rhombohedral intermetallic NbCu4 in R-3m, No. 166; hybrid DFT (HSE06); density of states within about 0.2 eV of the Fermi energy 0.389 states/eV per atom
InSbS4 in P2/m; r²SCAN+rVV10; E_exf 16.8 meV/Å^2; E_exf 66 meV per atom; ionisation energy of the monolayer 6.66 eV
rhombohedral intermetallic Ca4AgCd3 in R-3m, No. 166; DFT (r2SCAN); absorptive part ε_2 of the interband dielectric function averaged from 800 to 2500 nm 8.3
grossite CaAl4O7(100)/orthorhombic SiSe2(110) interface; r²SCAN+rVV10 with HSE06 band edges; VBO (film − the substrate) -0.40 eV; CBO (film − the substrate) 2.82 eV
AlN(0001)–IrGa interface; DFT (r2SCAN); γ_int 1.64 J m⁻²
orthorhombic intermetallic ScPdIn2 in Cmcm, No. 63; DFT (r2SCAN); product of resistivity and electron mean free path along the least favourable axis 29.0 ×10⁻¹⁶ Ω m²
Mg2Rh in Cmcm; DFT-PBEsol; density of states within about 0.2 eV of the Fermi energy 0.282 states/eV per atom; arithmetic mean of the Voigt and Reuss shear moduli 43.85 GPa; Young's modulus (Voigt–Reuss–Hill average) 113.1 GPa; Hill-averaged Poisson ratio 0.290; longitudinal wave speed c_L in a polycrystal 5.340 km/s; S-wave velocity of the polycrystalline material 2.906 km/s
BiTiO3 in P63/mmc, on the lattice of GdTiO3; DFT-PBEsol; density of states within about 0.2 eV of the Fermi energy 0.508 states/eV per atom
monoclinic barium chromium tantalum oxide Ba3CrTa2O9 in C2/m, No. 12; r²SCAN+U; Curie–Weiss θ -58 K
Cd2SiO4 in Fddd; DFT (r2SCAN); elastic shear modulus 45.5 GPa; Young modulus 122 GPa; Poisson's ratio σ 0.34; density ρ 6.01 g cm⁻³; bulk modulus B 123 GPa; elastic anisotropy (universal index) 0.89; vs measured: bulk modulus = 119.2 GPa (single crystal, 298 K, single-crystal X-ray diffraction in a diamond-anvil cell to 9.51 GPa)
InSnSb in F-43m; hybrid DFT (HSE06) (remark: doubtful); density of states within about 0.4 eV of the Fermi energy 0.429 states/eV per atom
tetragonal manganese thallium arsenide MnTlAs in P4/nmm, No. 129; DFT (r2SCAN); maximum atomic magnetic moment μ_max 3.89 μ_B; magnetization 0.00 T; abs(P(E_F)) 0.00 %; ferromagnetic stabilization energy relative to the lowest competing magnetic order -362 meV per magnetic atom